Computed values

According to r²SCAN with HSE06 band edges, antisite Al on the Zn sublattice in AlZn2O2N (space group Cmc21, no. 36) (in equilibrium with the phases into which the crystal would decompose) has a ΔE_f(q = +1) with the Fermi energy at the VBM of -2.03 eV and a ΔE_f(q = 0) with the Fermi energy at the VBM of 1.23 eV. According to r²SCAN+rVV10, C4H4O4Pb (space group P21/c, no. 14) has a calculated energy band gap of an isolated layer of 3.83 eV and a calculated monolayer bandgap with SOC of 3.54 eV. According to r²SCAN+U+rVV10, InMn2TlCl6 (space group C2/c, no. 15) has a first-neighbor distance r(Mn–Cl) of 2.33 Å, a first-neighbor distance r(In–Cl) of 3.01 Å and a first-neighbor distance r(Tl–Cl) of 3.16 Å. According to optPBE-vdW, Ni5Cr3 (space group Cmmm, no. 65) (remark: doubtful) has a calculated band gap E_g of 0.00 eV. According to DFT-r2SCAN, Mg2VO3(PO4) (space group Cm) (at 300 K) has a phonon frequency at 50% of cumulative κ_lat (grain size 100 nm) of 87 1/cm and a phonon frequency at 90% of cumulative κ_lat (grain size 100 nm) of 307 1/cm. At the DFT-r2SCAN level, AgY2Si2 (space group P4/mbm, no. 127) shows a real dielectric function ε_1(633 nm) of 6.5 and a dielectric loss factor ε″ at 633 nm wavelength of 13. At the DFT-r2SCAN level, Nb2Mn3Ru (space group C2/m) shows an average partial charge on niobium by Bader partitioning of 0.81 e, an average partial charge on manganese by Bader partitioning of -0.07 e and an average partial charge on ruthenium by Bader partitioning of -1.41 e. At the DFT-r2SCAN level, PrBO3 (praseodymium borate) (space group Pnma, no. 62) shows an electron polaron coupling constant α of 4.60, a polaron binding energy E_pol (electron) of 283 meV, a Fröhlich electron-phonon coupling parameter for holes of 4.26, a polaron binding energy for holes of 254 meV and an average LO phonon energy of 57 meV. At the DFT-r2SCAN level, Ag4Ca3Si3 (space group Cmc21, no. 36) shows a ρ of 4.87 g/cm³, an energy relative to the most stable decomposition products of 35 meV atom⁻¹, a cohesive energy of the solid of 3.54 eV/atom and a D(E_F) of 0.27 per eV per atom. According to DFT-r2SCAN, Ga2PdMgSc4 (space group R-3m, no. 166) has a bare Drude plasma energy of 2.60 eV, a minimum principal-axis bare plasma energy ħω_p,min of 2.50 eV, a lowest volume plasmon energy E_p of 13.24 eV, a localised surface plasmon Q factor (−ε_1/ε_2) for 633 nm light of 0.04, a solar energy absorption of an opaque layer of 46 % and a visible transmittance T_vis at a film thickness of 10 nm of 27 %. According to PET-OMAD-S (machine-learned potential), Al3Pd2IrY3 (space group P-62m, no. 189) has a lowest Γ-point phonon frequency excluding acoustic modes (imaginary reported as negative) of 87.21 1/cm. According to r²SCAN+D3(BJ), SiP (space group P-3m1) (+0.5% biaxial strain in the (0001) plane) (remark: without LO-TO splitting) has a highest optical phonon frequency at Γ of 559 1/cm. When unstrained SiP (Cmc21) is measured, the highest zone-centre phonon is 554 cm⁻¹ (polarised Raman).